First-principles data

With r2SCAN, we obtain for NaCaGdF6 (No. 143) a shortest Na–F bond length of 2.29 angstrom, a shortest Gd–F bond length of 2.31 angstrom and a shortest Ca–F bond length of 2.37 angstrom.
With r2SCAN, we obtain for Mn3AuN (Pm-3m) an unscreened Drude plasma frequency ħω_p of 3.24 eV, a ħω of the lowest plasmon of 10.27 eV, a fraction of incident sunlight absorbed by an opaque specimen of 54 %, a visible light transmittance of a 10 nm film of 28 % and a mean interband ε″ (800–2500 nm) of 14.
Calculations on P4/nmm HfSiS(001) on P41212 Ti5Si4(001) with r²SCAN+rVV10 yield an interfacial work of separation of 1.35 J/m^2, a d_min (film–substrate) of 2.35 angstrom and a contact potential difference Φ(HfSiS) − Φ(Ti5Si4) of 1.10 eV.
With r2SCAN, we obtain for VNiIr6 (Fmmm) a reflectance at 450 nm of 72 %, a reflectance at 550 nm of 73 %, a reflectance at 633 nm of 74 % and a reflectance at 650 nm of 74 %.
With PBEsol, we obtain for YSc2InN4 (I4/mmm) a B_0 of 189 GPa.
Calculations on a two-dimensional (2D) nanosheet of GeSb2Se4 (No. 160) (1 layer) with LDA (remark: doubtful) yield an E_vac − E_VBM of 5.69 eV.
With band alignment in G0W0 (on r²SCAN's bands), we obtain for the (100) BeCN2 surface (No. 119) a surface ionisation potential of the most stable crystal face from one-shot GW of 7.82 eV and an E_vac − E_CBM (G0W0, most stable face) of 1.28 eV.
Calculations on CaAsO2Cl (No. 11) with PBEsol+D3(BJ) yield a mean atomic volume of 16.9 Å3/atom.
Calculations on the P 2p core level of BaCuP2O7 (P-1) (reference: CoP, in space group 62) with r2SCAN yield an E_B referred to the valence-band maximum (VBM) of 131.50 eV, a shift in binding energy of 2.00 eV, an initial-state BE shift of -0.61 eV and a final-state contribution to the CLS of 2.61 eV.
Calculations on Pt2Cu3Au (No. 123) with r2SCAN yield an E_f of -0.14 eV/atom.
Calculations on HfAg2Au (I4/mmm) with r2SCAN yield an E_f of -0.12 eV/atom.
With r2SCAN, we obtain for Gd2YMg3Rh2Pd (No. 38) a V_zz(Gd) of 4.55 ×10²¹ V/m², a Gd-site field-gradient asymmetry parameter of 0.63, an absolute value of eQV_zz/h at the gadolinium nucleus of 140 MHz, a highest ν_NQR(Gd) of 74.3 MHz, a V_zz(Y) of 2.88 ×10²¹ V/m² and an Y-site field-gradient asymmetry parameter of 0.69.
Calculations on Li4Pr3Ge4 (Immm) with r2SCAN yield a stiffness coefficient c11 of 131 GPa, a stiffness coefficient c12 of 41.5 GPa, a stiffness coefficient c13 of 25.6 GPa, a stiffness coefficient c22 of 97.3 GPa, a stiffness coefficient c23 of 21.0 GPa and a stiffness coefficient c33 of 142 GPa.
Calculations on electron transport in barium magnesium pyrophosphate (BaMgP2O7) (No. 14) with HSE06 with spin–orbit coupling yield an absolute Seebeck coefficient S(T = 900 K) at doping level N = 1e+18 cm⁻³ of -550 μV/K, an absolute Seebeck coefficient S(T = 900 K) at doping level N = 1e+19 cm⁻³ of -353 μV/K and an absolute Seebeck coefficient S(T = 900 K) at doping level N = 1e+20 cm⁻³ of -168 μV/K.
With DD-RSH-CAM, we obtain for Ag vacancy in AgHg2GaS4 (I-42m) (remark: further charges may be stable) a charge-state transition level (-1/+1) referenced to the VBM of 0.56 eV and a charge-state transition level (-1/+1) under the CBM of 0.96 eV.
Calculations on YMg3Pd4 (No. 123) with r2SCAN yield a plasma frequency ω_p of 5.27 eV, a Fermi velocity v_F (rms) of 7.92 ×10⁵ m/s, a ρ_0λ product of 14.9 ×10⁻¹⁶ Ω m², a minimum unscreened plasma frequency of 2.73 eV, a maximum plasma frequency of 6.16 eV and a resistivity–mean free path product along the best axis of 11.3 ×10⁻¹⁶ Ω m².
With r²SCAN+D3(BJ), we obtain for a sheet of W2S3Se (Pc) (2 layers) a cleavage energy E_cl of 0.49 J/m^2.
With r2SCAN, we obtain for kesterite Cu2ZnSnSe4 (I-4) a centroid of the Cu-projected phonon DOS of 117 cm-1, a centroid of the Zn-projected phonon DOS of 141 cm-1, a centroid of the Sn-projected phonon DOS of 137 cm-1 and a centroid of the Se-projected phonon DOS of 155 cm-1.
With r²SCAN+rVV10, we obtain for RhCuF6 (No. 8) a mean atomic volume of 11.7 Å3/atom.
With LDA, we obtain for As substituting for S (site 1 of 3) in Cu2ZnSiS4 (Pmn21) (1 in 16) (remark: doubtful: the moment doesn't fit the electron count, so bands are partly filled on this k-mesh) a total magnetization of the cell of 0.764 Bohr magnetons and a highest spin moment of any atom of 0.266 Bohr magnetons.
With r2SCAN, we obtain for CaMn2Ge2 (No. 139) (remark: metallic, and in good metals electrons carry most of the heat) an electronic contribution to the thermal conductivity (WF law, PBEsol, 300 K) of 9.3 W/(m K), a B/G ratio of 1.39, a speed of sound (longitudinal) of 5.02 km/s, a sound velocity v_T (shear mode) of 3.04 km/s, a Debye sound velocity v_D of 3.36 km/s, a Debye temperature θ_D of 376 K and a minimum phonon thermal conductivity of 0.87 W/(m K).
With r2SCAN, we obtain for Sr2PtCuP2 (No. 187) a color coordinate L* of 66, a colour parameter a* of -5, a CIE b* of 6 and a CIELAB chroma C* of 8.
In experiments on Gd3Ga5O12 (Ia-3d), the shear modulus is 88.25 GPa (garnet, single crystal, 298 K, Hill average of single-crystal constants, adiabatic, ultrasonic pulse), the Young's modulus is 226.2 GPa (garnet, 298 K, Hill average of single-crystal stiffnesses), the Poisson's ratio is 0.281 (garnet, single crystal, 298 K, Hill average of single-crystal constants, adiabatic, ultrasonic pulse), the C11 is 285.7 GPa (garnet, single crystal, 293 K, sample labelled [100]) and the C12 is 114.9 GPa (garnet, single crystal, 293 K, sample labelled [100]). Calculations on gadolinium gallium garnet (Gd3Ga5O12) with vdW-DF2 yield an aggregate shear modulus of 72.5 GPa, a Young's modulus of a randomly oriented polycrystal of 185 GPa, an isotropic transverse contraction ratio of 0.276, a C11 of 228 GPa, a C12 of 92.3 GPa and a C13 of 92.3 GPa.
Experiment gives Cu2HgSnSe4 (I-42m) a volume of 24.25 Å³/atom (diffraction). Calculations on stannite Cu2HgSnSe4 with AM05 yield a mean atomic volume of 25.1 Å3/atom.